[lab-measured] Cr2N (hexagonal close-packed, N superlattice, P-31m, 9 atoms per cell, N-rich end of homogeneity range): volume of the unit cell = 89.56 Å³
[lab-measured] Ho6Co2Ga (Immm, Z = 4): volume of the unit cell = 853.8 Å³
[lab-measured] EuSc3B4O12 (C2/c, Z = 4, 293 K, diffraction): volume of the unit cell = 874.1 Å³
[lab-measured] NpSi (Cmcm, 16 atoms per cell, diffraction): volume of the unit cell = 336.7 Å³
[lab-measured] Co3V2O8 (Cmce, 52 atoms per cell): volume of the unit cell = 575.7 Å³
[lab-measured] Cu3SbS4 (I-42m, 16 atoms per cell, powder X-ray diffraction): volume of the unit cell = 311.6 Å³
[lab-measured] CsBF4 (Pnma, 24 atoms per cell, diffraction): volume of the unit cell = 434.9 Å³
[lab-measured] WSi2 (hexagonal C40, P6222, Z = 3, metastable phase): volume of the unit cell = 118.1 Å³
[lab-measured] PuP2H4CO7 (Pbca, 120 atoms per cell, 100 K, diffraction): volume of the unit cell = 1337 Å³
[lab-measured] InAs (zinc blende, F-43m, 8 atoms per cell): volume of the unit cell = 221.4 Å³
[lab-measured] C12H10Cl2N4Pb (P-1, Z = 1, 100 K, diffraction): volume of the unit cell = 366.5 Å³
[lab-measured] Al2ZnS4 (Fd-3m, Z = 8, diffraction): volume of the unit cell = 1002 Å³
[lab-measured] FeTiO3 (ilmenite, R-3, hexagonal axes, 30 atoms per cell, powder, hexagonal setting): volume of the unit cell = 315.8 Å³
[lab-measured] K2Pb3C3O9F2 (P63/mmc, 38 atoms per cell, 293 K, diffraction): volume of the unit cell = 564.9 Å³
[lab-measured] C4H4ON2S (P21/c, 48 atoms per cell, 100 K, diffraction): volume of the unit cell = 520.5 Å³
[lab-measured] Ba2CuWO6 (I4/m, Z = 2, diffraction): volume of the unit cell = 267.4 Å³
[lab-measured] PH3O4 (P212121, Z = 8, 295 K, diffraction): volume of the unit cell = 547.2 Å³
[lab-measured] CeBr3 (Y(OH)3 type, P63/m, Z = 2): volume of the unit cell = 243 Å³
[lab-measured] Y2Fe14B (tetragonal, P42/mnm, Z = 4, X-ray diffraction): volume of the unit cell = 921.8 Å³
[lab-measured] SbO2 (Pna21, 24 atoms per cell, single crystal, single-crystal X-ray diffraction): volume of the unit cell = 307.8 Å³
[lab-measured] K2C6O9NH7S (P-1, 52 atoms per cell, 133 K, diffraction): volume of the unit cell = 613.4 Å³
[lab-measured] LiInAg2 (Fm-3m, 16 atoms per cell, diffraction): volume of the unit cell = 283.5 Å³
[lab-measured] H6C2SN3O2 (C2/c, 112 atoms per cell, 293 K, diffraction): volume of the unit cell = 1150 Å³
[lab-measured] VAg3O4 (C2/c, Z = 4, 100 K, diffraction): volume of the unit cell = 466.4 Å³